{"compound": "half-Heusler TiNiSb", "method": "SCAN", "density of states within about 0.2 eV of the Fermi energy [states/eV per atom]": 0.923, "⟨v_F⟩ [10⁵ m/s]": 2.815}
{"compound": "CeAuSn", "space_group": "P6_3mc, #186", "system": "under uniaxial strain of -1% in the [0001] direction", "method": "RPBE", "density of states within about 0.2 eV of the Fermi energy [states/eV per atom]": 2.329, "spin polarization near E_F [%]": 94.98, "maximum site-projected spin moment [Bohr magnetons]": 0.770}
{"compound": "rock-salt ZrN", "space_group": "Fm-3m", "method": "DFT-LDA", "density of states within about 0.2 eV of the Fermi energy [states/eV per atom]": 0.322, "⟨v_F⟩ [10⁵ m/s]": 10.45, "Voigt–Reuss–Hill shear modulus [GPa]": 166.9, "Hill-averaged Young's modulus [GPa]": 418.9, "single-crystal elastic constant C11 [GPa]": 622.4, "single-crystal elastic constant C12 [GPa]": 115.3, "expt.": "shear modulus 160 GPa, Young's modulus 510 GPa (fcc), C11 471 GPa (rock salt), C12 88 GPa (295 K, neutron scattering)"}
{"compound": "ThCr2Si2-type BaPd2As2", "method": "optB86b-vdW", "density of states within about 0.2 eV of the Fermi energy [states/eV per atom]": 0.443}
{"compound": "alpha-Ta2C", "space_group": "P-3m1, #164", "method": "DFT (PBE)", "density of states within about 0.2 eV of the Fermi energy [states/eV per atom]": 0.239}
{"compound": "CuAl", "space_group": "P2/m, #10", "method": "WC", "density of states within about 0.2 eV of the Fermi energy [states/eV per atom]": 0.326}
{"compound": "SrIr2", "space_group": "Fd-3m", "method": "WC", "density of states within about 0.2 eV of the Fermi energy [states/eV per atom]": 1.017}
{"compound": "WTaC2", "space_group": "Imm2, #44", "method": "r2SCAN meta-GGA", "density of states within about 0.2 eV of the Fermi energy [states/eV per atom]": 0.555, "⟨v_F⟩ [10⁵ m/s]": 3.406, "direction-averaged Drude plasma frequency [eV]": 4.471, "product of resistivity and electron mean free path, averaged over directions [10⁻¹⁶ Ω m²]": 10.12}
{"compound": "InGaBi2", "space_group": "P4_2/nmc, #137", "system": "(001) surface, 14.8 Å thick film", "method": "DFT (PBE)", "remark": "doubtful", "density of states within about 0.2 eV of the Fermi energy [states/eV per atom]": 0.359}
{"compound": "Ti", "space_group": "P6/mmm", "system": "at 8 GPa", "method": "r2SCAN meta-GGA", "density of states within about 0.2 eV of the Fermi energy [states/eV per atom]": 0.800, "⟨v_F⟩ [10⁵ m/s]": 2.350, "direction-averaged Drude plasma frequency [eV]": 3.264, "unscreened plasma energy in the basal plane [eV]": 3.227, "Drude plasma frequency for light polarized along c [eV]": 3.336, "product of resistivity and electron mean free path, averaged over directions [10⁻¹⁶ Ω m²]": 14.55, "expt.": "Ti (P63/mmc) at ambient pressure: plasma energy 2.52 eV (Drude fit by eye to infrared optical constants)"}
{"compound": "NbRu2Al", "space_group": "P4/mmm", "method": "DFT (PBEsol)", "density of states within about 0.2 eV of the Fermi energy [states/eV per atom]": 0.181, "⟨v_F⟩ [10⁵ m/s]": 5.390, "Voigt–Reuss–Hill shear modulus [GPa]": 122.5, "Hill-averaged Young's modulus [GPa]": 315.2, "single-crystal elastic constant C11 [GPa]": 381.6, "single-crystal elastic constant C12 [GPa]": 187.2}
{"compound": "AuAg2Ga", "space_group": "P-6m2, #187", "method": "DFT (PBEsol)", "remark": "doubtful", "density of states within about 0.2 eV of the Fermi energy [states/eV per atom]": 0.311, "⟨v_F⟩ [10⁵ m/s]": 8.309}
{"compound": "TaHfC2", "space_group": "P-3m1, #164", "method": "DFT (PBE)", "density of states within about 0.2 eV of the Fermi energy [states/eV per atom]": 0.282, "⟨v_F⟩ [10⁵ m/s]": 6.221}
{"compound": "Li2PdAl", "space_group": "F-43m, #216", "method": "WC", "density of states within about 0.2 eV of the Fermi energy [states/eV per atom]": 0.364, "⟨v_F⟩ [10⁵ m/s]": 8.558}
{"compound": "Au2Cu2InSn", "space_group": "I4mm, #107", "system": "shear strain of +1.12% between the [110] and [001] directions", "method": "DFT (PBEsol)", "density of states within about 0.2 eV of the Fermi energy [states/eV per atom]": 0.296, "strain energy [meV atom⁻¹]": 0.230, "shear stress τ [GPa]": 0.430}
{"compound": "ScPt", "space_group": "Pm-3m", "system": "on the lattice of ScRu", "method": "DFT (PBEsol)", "density of states within about 0.2 eV of the Fermi energy [states/eV per atom]": 0.592, "⟨v_F⟩ [10⁵ m/s]": 7.545, "direction-averaged Drude plasma frequency [eV]": 7.820, "product of resistivity and electron mean free path, averaged over directions [10⁻¹⁶ Ω m²]": 6.462}